First-principles data

HSE gives BeP2O4F4 in I-4 a calculated direct band gap of 8.31 eV.
HSE predicts that K2Ag2SiTe4 in Ibam has a calculated band gap of 1.55 eV.
HSE gives IrBa2H5 in P4/nmm a calculated direct band gap of 0.79 eV.
r²SCAN gives CuAgLi2F6 in R-3 a largest atomic magnetic moment of 1.10 μB, a saturation magnetization of 0.00 T and a ferromagnetic stabilization energy relative to the lowest competing magnetic order of -4 meV per magnetic atom.
HSE predicts that KRbSiF6 in F-43m has a calculated band gap of 9.70 eV.
r2SCAN+U predicts that VCaSiO5 in Cc has a largest atomic magnetic moment of 0.74 μB, a saturation magnetization of 0.00 T and a ferromagnetic stabilization energy relative to the lowest competing magnetic order of -1 meV per magnetic atom.
r²SCAN gives niobium diboride (NbB2) in I4_1/amd a formation energy from the elements of -0.74 eV/atom. Experiment gives NbB2 (P6/mmm) a formation enthalpy of -60 kcal/mol (298 K).
GGA-PBEsol predicts that InPtPd4P in P4/mmm has a lowest principal resistivity ρ_min at 300 K (phonon scattering only) of 9.82 μΩ·cm, a resistivity anisotropy ρ_max/ρ_min of 1.52, a resistivity due to phonon scattering at 77 K, calculated with Ziman's formula of 2.24 μΩ·cm, a temperature coefficient of resistivity (TCR) due to electron-phonon scattering at 300 K of 0.36 % per K, an electron momentum relaxation time at 300 K (Drude model) of 31.8 fs and a PBEsol plasma energy of 3.48 eV.
GGA-PBE predicts that Sn2NiPt(010) surface in Pnnm (t_film = 7.1 Å) has a surface energy σ of 0.93 J m⁻².
GGA-PBEsol predicts that cadmium(II) telluride (CdTe) (-1.2% isotropic strain within the (001) plane) has a bulk modulus of 43 GPa. Experiment gives CdTe (zincblende, F-43m) a bulk modulus of 42 GPa (powder, high-pressure XRD).
GGA-PBE predicts that rhombohedral BFO (-1% isotropic strain within the (10-10) plane) (remark: not the ground state) has a density of electronic states g(E) within roughly 0.2 eV on either side of the Fermi level of 0.614 states/eV per atom, a DOS spin polarization near EF of -54.73 %, a highest spin magnetic moment among all atomic sites of 3.301 μB, an E_strained − E_unstrained of 1.321 meV per atom and a half-trace of the in-plane stress tensor (compression negative) of -1.280 GPa. In experiments on unstrained BiFeO3 (perovskite, R3c), the ordered moment is 3.7 μB (for Fe, neutron diffraction).
GGA-PBE predicts that CuY in Pm-3m has a bulk modulus of 70 GPa. In the lab, CuY (Pm-3m) shows a bulk modulus of 70.5 GPa (single crystal, from single-crystal elastic constants).
WC predicts that Co3LuB2 in P6/mmm has a density of electronic states g(E) within roughly 0.4 eV on either side of the Fermi level of 0.640 states/eV per atom.
r2SCAN+rVV10 gives CuZnO4H4 in Pm a net magnetic moment μ of 0.00 Bohr magnetons per atom.
r²SCAN gives GaCrVC in P6_3mc a largest atomic magnetic moment of 1.71 μB, a saturation magnetization of 0.00 T, an absolute spin polarisation at the Fermi level of 0.0 % and a ferromagnetic stabilization energy relative to the lowest competing magnetic order of -93 meV per magnetic atom.
GGA-PBE predicts that a substitutional In impurity at the Hf site (In_{Hf}) in hafnium(IV) telluride (HfTe2) in Fd-3m (1 in every 16 substituted) (remark: doubtful: it includes the strain energy of another functional's geometry) has a substitution energy E_sub of 2.23 eV.
r2SCAN predicts that SnSe:Na (N_Na = 10^19.55 cm⁻³, T_growth = 575 °C, anion share = 1) (remark: in holes, at the solubility limit) has a log10 of the doping limit in cm⁻³ of 20.51.
r2SCAN+rVV10 predicts that NbMn3O6 in P1 has a net magnetic moment μ of 0.40 Bohr magnetons per atom.
r2SCAN+rVV10 predicts that RbPd2Br5 in C2/c has a V/N of 28.9 Å^3/atom.
r2SCAN+rVV10 with independent particles and HSE06's gap, at long wavelengths predicts that SbPTe3 in R3m has a Δn(ω→0) in the IPA of 1.075 and a static refractive index in the independent-particle approximation of 7.23.
GGA-PBEsol predicts that a substitutional Co impurity at the Fe site (Co_{Fe}) in Ni2Fe in I4/mmm (x_Co = 20%) has a density of electronic states g(E) within roughly 0.4 eV on either side of the Fermi level of 1.014 states/eV per atom, a DOS spin polarization near EF of -46.13 %, a cell spin magnetic moment of 17.89 μB and a highest spin magnetic moment among all atomic sites of 2.578 μB.
GGA-PBEsol gives BaAu2 in P6/mmm a basal-plane ρλ of 19.27 10⁻¹⁶ Ω m² and a c-axis resistivity scaling figure of merit (ρ0λ) of 35.08 10⁻¹⁶ Ω m².
r²SCAN gives Al2Au2Tb in P4/nmm a formation energy from the elements of -0.79 eV/atom.
r²SCAN predicts that InMo2Ti3 in P4/mmm has a formation energy from the elements of -0.20 eV/atom.